DFT results

DFT (r2SCAN) predicts that tetragonal silicon disulfide has a highest Γ-point phonon frequency without LO–TO splitting of 546 1/cm, a frequency of the most intense Raman mode in the 120–400 cm⁻¹ range of 315 1/cm, a Raman scattering efficiency of the strongest peak in the 120–400 cm⁻¹ range of 852.2 10⁻⁹ per cm and steradian, a total Raman efficiency S_tot in the 120–400 cm⁻¹ window without LO lines of 1250.5 10⁻⁹ per cm and steradian and a Raman area ratio A_peak/A_total (strongest peak within 120–400 cm⁻¹ over full spectrum) of 66 %. In the lab, SiS2 (bulk chain structure of edge-sharing tetrahedra, Ibam) shows a highest zone-centre phonon of 630 cm⁻¹ (Raman). DFT (r2SCAN) gives Li2CuGe in Fm-3m a highest Γ-point phonon frequency without LO–TO splitting of 423 1/cm, a lowest optical phonon frequency of 91 1/cm and an rms vibrational wavenumber of 295 1/cm. DFT (r2SCAN) predicts that LaOBr (lanthanum oxybromide) in P4/nmm has a highest Γ-point phonon frequency without LO–TO splitting of 454 1/cm, a frequency of the most intense Raman mode in the 120–400 cm⁻¹ range of 313 1/cm, a Raman scattering efficiency of the strongest peak in the 120–400 cm⁻¹ range of 143.9 10⁻⁹ per cm and steradian, a total Raman efficiency S_tot in the 120–400 cm⁻¹ window without LO lines of 167.9 10⁻⁹ per cm and steradian and a Raman area ratio A_peak/A_total (strongest peak within 120–400 cm⁻¹ over full spectrum) of 30 %. r²SCAN+rVV10 predicts that ThNCl in P4/nmm has a highest Γ-point phonon frequency without LO–TO splitting of 575 1/cm, a frequency of the most intense Raman mode in the 120–400 cm⁻¹ range of 392 1/cm, a Raman scattering efficiency of the strongest peak in the 120–400 cm⁻¹ range of 338.1 10⁻⁹ per cm and steradian, a total Raman efficiency S_tot in the 120–400 cm⁻¹ window without LO lines of 646.1 10⁻⁹ per cm and steradian and a Raman area ratio A_peak/A_total (strongest peak within 120–400 cm⁻¹ over full spectrum) of 41 %. DFT (r2SCAN) predicts that CsRbPb2F6 in Amm2 has a highest Γ-point phonon frequency without LO–TO splitting of 397 1/cm, a frequency of the most intense Raman mode in the 120–400 cm⁻¹ range of 254 1/cm, a Raman scattering efficiency of the strongest peak in the 120–400 cm⁻¹ range of 42.2 10⁻⁹ per cm and steradian, a total Raman efficiency S_tot in the 120–400 cm⁻¹ window without LO lines of 102.7 10⁻⁹ per cm and steradian and a Raman area ratio A_peak/A_total (strongest peak within 120–400 cm⁻¹ over full spectrum) of 27 %. DFT (r2SCAN) predicts that InPS4 in I-4 has a highest Γ-point phonon frequency without LO–TO splitting of 546 1/cm, a Raman shift of the most intense peak of 265 1/cm, a dS/dΩ of the strongest Raman line with ω > 50 cm⁻¹ of 1968.9 10⁻⁹ per cm and steradian, a Raman efficiency summed over all non-longitudinal modes above 50 cm⁻¹ of 3942.5 10⁻⁹ per cm and steradian and an integrated intensity of the strongest Raman peak relative to the total above 50 cm⁻¹ (LO modes excluded) of 50 %. DFT (r2SCAN) predicts that Sc2Zr5Ir3 in P4/mbm has a highest Γ-point phonon frequency without LO–TO splitting of 233 1/cm, a lowest optical phonon frequency of 37 1/cm and a frequency of Sc vibrating in phase with its periodic images of 151 1/cm. DFT (PBEsol) predicts that alpha-lead tetrafluorostannate (window: 120 400) has a highest Γ-point phonon frequency without LO–TO splitting of 425 1/cm. r²SCAN+rVV10 gives KBa2NPo in Pmc2_1 a highest Γ-point phonon frequency without LO–TO splitting of 455 1/cm. r²SCAN+rVV10 predicts that K2Li2Th3P4 in P3m1 has a highest Γ-point phonon frequency without LO–TO splitting of 446 1/cm, a lowest optical phonon frequency of 24 1/cm and a frequency of K vibrating in phase with its periodic images of 70 1/cm. DFT (r2SCAN) predicts that CsIrH3 in P6_3/mmc has a highest Γ-point phonon frequency without LO–TO splitting of 1611 1/cm, a lowest optical phonon frequency of 31 1/cm and a frequency of H vibrating in phase with its periodic images of 1135 1/cm. DFT (r2SCAN) gives Ba(N3)F in P63/mmc a highest Γ-point phonon frequency without LO–TO splitting of 2220 1/cm, a frequency of the most intense Raman mode in the 120–400 cm⁻¹ range of 291 1/cm, a Raman scattering efficiency of the strongest peak in the 120–400 cm⁻¹ range of 19.3 10⁻⁹ per cm and steradian, a total Raman efficiency S_tot in the 120–400 cm⁻¹ window without LO lines of 24.6 10⁻⁹ per cm and steradian and a Raman area ratio A_peak/A_total (strongest peak within 120–400 cm⁻¹ over full spectrum) of 1 %. DFT (r2SCAN) predicts that Ti6CuZn2 in I4/mmm has a highest Γ-point phonon frequency without LO–TO splitting of 290 1/cm. DFT (r2SCAN) predicts that Li4ReRhSi2 in R3m has a highest Γ-point phonon frequency without LO–TO splitting of 477 1/cm, a lowest optical phonon frequency of 124 1/cm and an rms vibrational wavenumber of 328 1/cm. DFT (r2SCAN) gives KCN in Pmmn a highest Γ-point phonon frequency without LO–TO splitting of 2142 1/cm, a frequency of the most intense Raman mode in the 120–400 cm⁻¹ range of 127 1/cm, a Raman scattering efficiency of the strongest peak in the 120–400 cm⁻¹ range of 102.9 10⁻⁹ per cm and steradian, a total Raman efficiency S_tot in the 120–400 cm⁻¹ window without LO lines of 170.3 10⁻⁹ per cm and steradian and a Raman area ratio A_peak/A_total (strongest peak within 120–400 cm⁻¹ over full spectrum) of 47 %. DFT (r2SCAN) gives BaZr(BO3)2 (barium zirconium borate) in R-3 a highest Γ-point phonon frequency without LO–TO splitting of 1254 1/cm, a frequency of the most intense Raman mode in the 120–400 cm⁻¹ range of 369 1/cm, a Raman scattering efficiency of the strongest peak in the 120–400 cm⁻¹ range of 73.1 10⁻⁹ per cm and steradian, a total Raman efficiency S_tot in the 120–400 cm⁻¹ window without LO lines of 165.2 10⁻⁹ per cm and steradian and a Raman area ratio A_peak/A_total (strongest peak within 120–400 cm⁻¹ over full spectrum) of 31 %. DFT (r2SCAN) predicts that Ta3AlC2 in P63/mmc has a highest Γ-point phonon frequency without LO–TO splitting of 699 1/cm, a lowest optical phonon frequency of 50 1/cm and an rms vibrational wavenumber of 391 1/cm. DFT (r2SCAN) gives Ca5MgTi6O18 in Pmc2_1 a highest Γ-point phonon frequency without LO–TO splitting of 818 1/cm. DFT (r2SCAN) gives ZnTeO3 (zinc tellurite) in P2_1/c a highest Γ-point phonon frequency without LO–TO splitting of 795 1/cm, a frequency of the most intense Raman mode in the 700–1400 cm⁻¹ range of 784 1/cm, a Raman scattering efficiency of the strongest peak in the 700–1400 cm⁻¹ range of 524.5 10⁻⁹ per cm and steradian, a total Raman efficiency S_tot in the 700–1400 cm⁻¹ window without LO lines of 555.1 10⁻⁹ per cm and steradian and a Raman area ratio A_peak/A_total (strongest peak within 700–1400 cm⁻¹ over full spectrum) of 28 %. DFT (r2SCAN) predicts that dolomite-type barium titanium borate has a highest Γ-point phonon frequency without LO–TO splitting of 1233 1/cm, a frequency of the most intense Raman mode in the 120–400 cm⁻¹ range of 376 1/cm, a Raman scattering efficiency of the strongest peak in the 120–400 cm⁻¹ range of 200.0 10⁻⁹ per cm and steradian, a total Raman efficiency S_tot in the 120–400 cm⁻¹ window without LO lines of 391.0 10⁻⁹ per cm and steradian and an integrated intensity of the strongest Raman peak between 120 and 400 cm⁻¹ relative to the total above 50 cm⁻¹ (LO modes excluded) of 27 %. DFT (r2SCAN) predicts that Ag2AlBS4 in I-42m has a highest Γ-point phonon frequency without LO–TO splitting of 641 1/cm, a frequency of the most intense IR-active mode of 409 1/cm, a fraction of the total IR intensity in the strongest line of 36 %, a band strength A of the most intense infrared absorption of 1160 km/mol per formula unit and a volume-normalised total infrared band strength of 21.41 km/mol per Å³. r²SCAN+rVV10 predicts that K2PdAs2 in Cmcm has a highest Γ-point phonon frequency without LO–TO splitting of 287 1/cm, a Raman shift of the most intense peak of 287 1/cm, a dS/dΩ of the strongest Raman line with ω > 50 cm⁻¹ of 8438.5 10⁻⁹ per cm and steradian, a Raman efficiency summed over all non-longitudinal modes above 50 cm⁻¹ of 19985.1 10⁻⁹ per cm and steradian and a fraction of the total integrated Raman intensity in the strongest peak of 42 %. r²SCAN+rVV10 predicts that MgBrCl in P3m1 has a highest Γ-point phonon frequency without LO–TO splitting of 325 1/cm, a frequency of the most intense Raman mode in the 120–400 cm⁻¹ range of 198 1/cm, a Raman scattering efficiency of the strongest peak in the 120–400 cm⁻¹ range of 142.7 10⁻⁹ per cm and steradian, a total Raman efficiency S_tot in the 120–400 cm⁻¹ window without LO lines of 152.6 10⁻⁹ per cm and steradian and a Raman area ratio A_peak/A_total (strongest peak within 120–400 cm⁻¹ over full spectrum) of 94 %. r²SCAN+rVV10 gives ScInCl6 in R3 a highest Γ-point phonon frequency without LO–TO splitting of 324 1/cm, a frequency of the most intense Raman mode in the 120–400 cm⁻¹ range of 271 1/cm, a Raman scattering efficiency of the strongest peak in the 120–400 cm⁻¹ range of 303.9 10⁻⁹ per cm and steradian, a total Raman efficiency S_tot in the 120–400 cm⁻¹ window without LO lines of 482.3 10⁻⁹ per cm and steradian and a Raman area ratio A_peak/A_total (strongest peak within 120–400 cm⁻¹ over full spectrum) of 61 %.